Calculated properties

PdRu2Sc3 [P4/mmm, #123] | r²SCAN | temperature coefficient of resistivity at 300 K: 0.37 % per K | ρ(77 K): 1.0 μΩ-cm | resistivity of a 8 nm nanowire along the most favorable of the three axes at 300 K: 18 μΩ-cm | 300 K current-weighted mean free path of conduction electrons: 21 nm | Drude lifetime τ_D at T = 300 K: 28 fs | Wiedemann–Franz estimate of κ_e at T = 300 K: 97 W m-1 K-1
CdMgTe2 [R3m, #160] | HSE06 | computed direct band gap: 2.162 eV
Mg2Ge [P4/nmm] | r²SCAN | heat of formation: -0.2 eV atom⁻¹ [experiment: Mg2Ge (Fm-3m): formation enthalpy -120 kJ/mol, or -0.4 eV/atom (most negative of the published measurements)]
CuGaSe2(110)/ZnSe(110) | r²SCAN+rVV10 (remark: this method missed its lab check) | CBM of CuGaSe2 relative to ZnSe: -0.23 eV
ScPtSb(110)/InAs(110) | r²SCAN+rVV10 with HSE06 band edges | VBM of ScPtSb relative to InAs: 1.23 eV | CBM of ScPtSb relative to InAs: 1.72 eV
CaF2, F migration by the vacancy mechanism, fluorite-type, charge +1 | RPA+ on r²SCAN's orbitals | migration barrier for a nearest-neighbor hop of 2.72 Å: 0.30 eV
cubic BAs, substitutional Si on the As site next to substitutional C on the As site (Si_As–C_As) | r²SCAN | lowest total energy found for defects 4.78 Å apart minus that of the nearest pair in the -2 charge state: -0.17 eV
Zn4SSe2Te [I-42m, #121] | PET-MAD-S 1.6 (machine-learned potential) | cell volume per atom: 23 Å3/atom
Ga4Au3Ca2Ge [P-4m2, #115] | r²SCAN | average Bader volume of Ca: 14.5 Å³ | average Bader volume of Au: 27.5 Å³ | average Bader volume of Ga: 17.1 Å³ | average Bader volume of Ge: 21.7 Å³
TaNiIrGa [I-4m2] | r²SCAN | elastic modulus c11: 291 GPa | elastic modulus c12: 186 GPa | elastic modulus c13: 211 GPa | elastic modulus c33: 336 GPa | elastic modulus c44: 110 GPa | elastic modulus c66: 84.9 GPa
Ge2SeS [Pmc21, #26], at 600 K | r²SCAN+rVV10 | frequency below which phonons contribute 50% of κ_L: 50 cm^-1 | frequency below which phonons contribute 90% of κ_L: 107 cm^-1
Cs3Fe3B4O12 [P-43m, #215] | r²SCAN+U | heat of formation: -2.2 eV atom⁻¹
TlNaGeO4 [Pnma, #62] | r²SCAN | E_hull: 0.0 meV/atom | cohesive energy of the solid: 4.16 eV atom⁻¹ | crystal density: 6.35 g/cm^3 | formation energy with SOC: -1.516 eV atom⁻¹
Ga7AuLa2 [P-4m2, #115] | r²SCAN | 5d-projected electron count per La site in the occupied bands: 2.1 | barycentre of the filled part of the La 5d band referenced to the Fermi energy: -2.78 eV | 4f-projected electron count per La site in the occupied bands: 0.2 | barycentre of the filled part of the La 4f band referenced to the Fermi energy: -1.68 eV | 5d-projected electron count per Au site in the occupied bands: 9.5 | barycentre of the filled part of the Au 5d band referenced to the Fermi energy: -5.33 eV
NiTe [R-3m, #166] | r²SCAN+rVV10 | plasma frequency: 4.89 eV | r.m.s. Fermi speed: 5.29 ×10⁵ m/s | bulk resistivity × electron mean free path: 11.2 ×10⁻¹⁶ Ω m² | minimum plasma frequency: 3.96 eV | Drude plasma energy (maximum over directions): 5.29 eV | best-axis ρλ: 9.98 ×10⁻¹⁶ Ω m²
WPtBaO6 [P312, #149] | HSE06 | lowest zone-center optical phonon frequency (negative if imaginary): 85.37 cm^-1